When Zr2Ir5Sn (space group Pbam) is calculated with DFT (r2SCAN), the E above hull is 0.0 meV/atom, the atomization energy per atom is 7.08 eV/atom, the Fermi-level density of states is 0.34 per eV per atom, the bare linear specific-heat coefficient γb is 6.48 mJ/(mol K²), the mass per unit volume is 16.11 g cm⁻³ and the spin-orbit-corrected formation energy per atom is -0.770 eV/atom.

In experiments on Cu3Sb (phase not stated), the formation enthalpy is -2.5 kcal/mol, or -0.0271 eV/atom (298 K). When Cu₃Sb (space group P6₃/mmc) is calculated with DFT (r2SCAN), the E above hull is 89 meV/atom, the atomization energy per atom is 3.47 eV/atom, the Fermi-level density of states is 0.24 per eV per atom, the bare linear specific-heat coefficient γb is 2.24 mJ/(mol K²), the mass per unit volume is 8.90 g cm⁻³ and the spin-orbit-corrected formation energy per atom is 0.092 eV/atom.

We ran DFT (r2SCAN) on Pt₇Sr₃Zn₂ (space group R3̄m) and found that its E above hull is 6 meV/atom, its atomization energy per atom is 4.89 eV/atom, its Fermi-level density of states is 0.46 per eV per atom, its bare linear specific-heat coefficient γb is 13.1 mJ/(mol K²), its mass per unit volume is 12.77 g cm⁻³ and its spin-orbit-corrected formation energy per atom is -0.847 eV/atom.

We ran DFT (r2SCAN) on CuIr₂Nb (space group I4/mmm) and found that its E above hull is 61 meV/atom, its atomization energy per atom is 6.57 eV/atom, its Fermi-level density of states is 0.52 per eV per atom, its bare linear specific-heat coefficient γb is 4.92 mJ/(mol K²), its mass per unit volume is 15.53 g cm⁻³ and its spin-orbit-corrected formation energy per atom is -0.425 eV/atom.

When Ir₄MgSn₃Y₂ (space group P4̄m2) is calculated with DFT (r2SCAN), the E above hull is 120 meV/atom, the atomization energy per atom is 5.41 eV/atom, the Fermi-level density of states is 0.50 per eV per atom, the bare linear specific-heat coefficient γb is 11.9 mJ/(mol K²), the mass per unit volume is 10.74 g cm⁻³ and the spin-orbit-corrected formation energy per atom is -0.567 eV/atom.

When Ga₂Sn (space group Fd3̄m) is calculated with DFT (r2SCAN), the E above hull is 216 meV/atom, the atomization energy per atom is 2.76 eV/atom, the Fermi-level density of states is 0.45 per eV per atom, the bare linear specific-heat coefficient γb is 3.18 mJ/(mol K²), the mass per unit volume is 6.76 g cm⁻³ and the spin-orbit-corrected formation energy per atom is 0.220 eV/atom.

We ran DFT (r2SCAN) on Ir₂Mg₅Sr (space group Immm) and found that its E above hull is 23 meV/atom, its atomization energy per atom is 3.39 eV/atom, its Fermi-level density of states is 0.35 per eV per atom, its bare linear specific-heat coefficient γb is 6.64 mJ/(mol K²), its mass per unit volume is 5.57 g cm⁻³ and its spin-orbit-corrected formation energy per atom is -0.293 eV/atom.

We ran DFT (r2SCAN) on NbTa₂Zn (space group P2₁/m) and found that its E above hull is 72 meV/atom, its atomization energy per atom is 5.98 eV/atom, its Fermi-level density of states is 0.88 per eV per atom, its bare linear specific-heat coefficient γb is 8.28 mJ/(mol K²), its mass per unit volume is 12.63 g cm⁻³ and its spin-orbit-corrected formation energy per atom is -0.029 eV/atom.

We ran DFT (r2SCAN) on Ga₂La₅Rh (space group Pbam) and found that its E above hull is 6 meV/atom, its atomization energy per atom is 4.44 eV/atom, its Fermi-level density of states is 0.88 per eV per atom, its bare linear specific-heat coefficient γb is 16.56 mJ/(mol K²) and its mass per unit volume is 6.57 g cm⁻³.

We ran DFT (r2SCAN) on InPdPt₂Sn₂Y₃ (space group Amm2) and found that its E above hull is 0.0 meV/atom, its atomization energy per atom is 5.19 eV/atom, its Fermi-level density of states is 0.36 per eV per atom, its bare linear specific-heat coefficient γb is 7.65 mJ/(mol K²), its mass per unit volume is 9.53 g cm⁻³ and its spin-orbit-corrected formation energy per atom is -1.099 eV/atom.

When Zr2TiNi2Pd2As4 (space group Pm) is calculated with DFT (r2SCAN), the E above hull is 44 meV/atom, the atomization energy per atom is 4.92 eV/atom, the Fermi-level density of states is 0.20 per eV per atom, the bare linear specific-heat coefficient γb is 5.3 mJ/(mol K²) and the mass per unit volume is 7.82 g cm⁻³.

We ran r2SCAN+rVV10 on Br₅PuY (space group P2₁/m) and found that its E above hull is 0.0 meV/atom, its atomization energy per atom is 4.21 eV/atom, its Fermi-level density of states is 0.13 per eV per atom, its bare linear specific-heat coefficient γb is 2.10 mJ/(mol K²), its mass per unit volume is 5.82 g cm⁻³ and its spin-orbit-corrected formation energy per atom is -1.970 eV/atom.

When Ir₂La₂O₇ (space group Fd3̄m) is calculated with DFT (r2SCAN), the E above hull is 22 meV/atom, the atomization energy per atom is 6.02 eV/atom, the Fermi-level density of states is 0.38 per eV per atom, the bare linear specific-heat coefficient γb is 9.9 mJ/(mol K²), the mass per unit volume is 8.90 g cm⁻³ and the spin-orbit-corrected formation energy per atom is -2.232 eV/atom.

We ran DFT (r2SCAN) on Ta3Nb2B6 (space group Cmmm) and found that its E above hull is 11 meV/atom, its atomization energy per atom is 7.56 eV/atom, its Fermi-level density of states is 0.24 per eV per atom, its bare linear specific-heat coefficient γb is 6.2 mJ/(mol K²), its mass per unit volume is 11.19 g cm⁻³ and its spin-orbit-corrected formation energy per atom is -0.845 eV/atom.

When ErPdSn (space group Pnma) is calculated with DFT (r2SCAN) (remark: 4f levels left out), the E above hull is 14 meV/atom, the Fermi-level density of states is 0.40 per eV per atom, the bare linear specific-heat coefficient γb is 2.82 mJ/(mol K²), the mass per unit volume is 10.1 g cm⁻³ and the spin-orbit-corrected formation energy per atom is -0.967 eV/atom.

We ran DFT (r2SCAN) on NiCuZn (space group Imm2) and found that its E above hull is 56 meV/atom, its atomization energy per atom is 3.45 eV/atom, its Fermi-level density of states is 0.38 per eV per atom, its bare linear specific-heat coefficient γb is 2.67 mJ/(mol K²) and its mass per unit volume is 8.97 g cm⁻³.

We ran DFT (r2SCAN) on AgAu4Zn8 (space group Pmm2) and found that its E above hull is 63 meV/atom, its atomization energy per atom is 2.30 eV/atom, its Fermi-level density of states is 0.25 per eV per atom, its bare linear specific-heat coefficient γb is 7.7 mJ/(mol K²), its mass per unit volume is 11.46 g cm⁻³ and its spin-orbit-corrected formation energy per atom is -0.132 eV/atom.

In the lab, Ta0.5Nb0.5 (alloy, Im-3m) shows a Sommerfeld coefficient of 6.53 mJ/(mol K²). We ran DFT (r2SCAN) on ordered Ta₀.₅Nb₀.₅ (space group Fd3̄m) and found that its E above hull is 10 meV/atom, its atomization energy per atom is 7.19 eV/atom, its Fermi-level density of states is 1.32 per eV per atom, its bare linear specific-heat coefficient γb is 3.12 mJ/(mol K²), its mass per unit volume is 12.59 g cm⁻³ and its spin-orbit-corrected formation energy per atom is 0.004 eV/atom.

When Al2Ge2La (P-3m1) is measured, the Sommerfeld coefficient is 5 mJ/(mol K²) (below about 8 K, from the heat capacity). We ran DFT (r2SCAN) on Al₂Ge₂La (space group I4/mmm) and found that its E above hull is 99 meV/atom, its atomization energy per atom is 4.22 eV/atom, its Fermi-level density of states is 0.38 per eV per atom, its bare linear specific-heat coefficient γb is 4.45 mJ/(mol K²) and its mass per unit volume is 5.45 g cm⁻³.

We ran DFT (r2SCAN) on CrRh5As (space group P4/mmm) and found that its E above hull is 94 meV/atom, its atomization energy per atom is 5.01 eV/atom, its Fermi-level density of states is 0.79 per eV per atom, its bare linear specific-heat coefficient γb is 13.02 mJ/(mol K²) and its mass per unit volume is 10.58 g cm⁻³.

When CuGa₂Ni₂ (space group P4/mbm) is calculated with DFT (r2SCAN), the E above hull is 100 meV/atom, the atomization energy per atom is 4.00 eV/atom, the Fermi-level density of states is 0.42 per eV per atom, the bare linear specific-heat coefficient γb is 4.90 mJ/(mol K²) and the mass per unit volume is 8.57 g cm⁻³.

When Ga₃RhSr₃ (space group C2/m) is calculated with DFT (r2SCAN), the E above hull is 60 meV/atom, the atomization energy per atom is 3.29 eV/atom, the Fermi-level density of states is 0.72 per eV per atom, the bare linear specific-heat coefficient γb is 11.90 mJ/(mol K²) and the mass per unit volume is 5.05 g cm⁻³.

When Au₄In₆K (space group P6̄m2) is calculated with DFT (r2SCAN), the E above hull is 7 meV/atom, the atomization energy per atom is 2.97 eV/atom, the Fermi-level density of states is 0.31 per eV per atom, the bare linear specific-heat coefficient γb is 8.0 mJ/(mol K²), the mass per unit volume is 9.82 g cm⁻³ and the spin-orbit-corrected formation energy per atom is -0.343 eV/atom.

We ran DFT (r2SCAN) on Cu2FeTi3S8 (space group R-3m) and found that its E above hull is 16 meV/atom, its atomization energy per atom is 4.72 eV/atom, its Fermi-level density of states is 0.41 per eV per atom, its bare linear specific-heat coefficient γb is 13.4 mJ/(mol K²) and its mass per unit volume is 3.90 g cm⁻³.

We ran DFT (r2SCAN) on Al₃HfRh₄ (space group R3̄m) and found that its E above hull is 35 meV/atom, its atomization energy per atom is 5.96 eV/atom, its Fermi-level density of states is 0.48 per eV per atom, its bare linear specific-heat coefficient γb is 9.12 mJ/(mol K²), its mass per unit volume is 9.74 g cm⁻³ and its spin-orbit-corrected formation energy per atom is -1.095 eV/atom.

We ran DFT (r2SCAN) on LaSc₆Zr₂ (space group P6̄m2) and found that its E above hull is 87 meV/atom, its atomization energy per atom is 4.30 eV/atom, its Fermi-level density of states is 1.12 per eV per atom, its bare linear specific-heat coefficient γb is 23.67 mJ/(mol K²) and its mass per unit volume is 4.21 g cm⁻³.

We ran r2SCAN+rVV10 on PTeY₂ (space group R3m) and found that its E above hull is 56 meV/atom, its atomization energy per atom is 5.47 eV/atom, its Fermi-level density of states is 0.49 per eV per atom, its bare linear specific-heat coefficient γb is 4.64 mJ/(mol K²), its mass per unit volume is 5.41 g cm⁻³ and its spin-orbit-corrected formation energy per atom is -1.777 eV/atom.

We ran DFT (r2SCAN) on CSc₃Zn (space group R3̄c) and found that its E above hull is 0.0 meV/atom, its atomization energy per atom is 4.76 eV/atom, its Fermi-level density of states is 0.89 per eV per atom, its bare linear specific-heat coefficient γb is 10.55 mJ/(mol K²) and its mass per unit volume is 3.94 g cm⁻³.

When C₅Sc₇ (space group C2/m) is calculated with DFT (r2SCAN), the E above hull is 83 meV/atom, the atomization energy per atom is 6.07 eV/atom, the Fermi-level density of states is 0.40 per eV per atom, the bare linear specific-heat coefficient γb is 11.3 mJ/(mol K²) and the mass per unit volume is 3.65 g cm⁻³.

When Ti2Pd9Ge (space group P4/mmm) is calculated with DFT (r2SCAN), the E above hull is 26 meV/atom, the atomization energy per atom is 4.74 eV/atom, the Fermi-level density of states is 0.17 per eV per atom, the bare linear specific-heat coefficient γb is 4.9 mJ/(mol K²) and the mass per unit volume is 10.56 g cm⁻³.

We ran DFT (r2SCAN) on Co₂CuHf₃ (space group Cmmm) and found that its E above hull is 38 meV/atom, its atomization energy per atom is 5.70 eV/atom, its Fermi-level density of states is 0.48 per eV per atom, its bare linear specific-heat coefficient γb is 6.72 mJ/(mol K²), its mass per unit volume is 12.25 g cm⁻³ and its spin-orbit-corrected formation energy per atom is -0.305 eV/atom.

We ran DFT (r2SCAN) on As₄Ir₃Sr₂ (space group Fmmm) and found that its E above hull is 82 meV/atom, its atomization energy per atom is 4.76 eV/atom, its Fermi-level density of states is 0.58 per eV per atom, its bare linear specific-heat coefficient γb is 12.24 mJ/(mol K²), its mass per unit volume is 9.05 g cm⁻³ and its spin-orbit-corrected formation energy per atom is -0.695 eV/atom.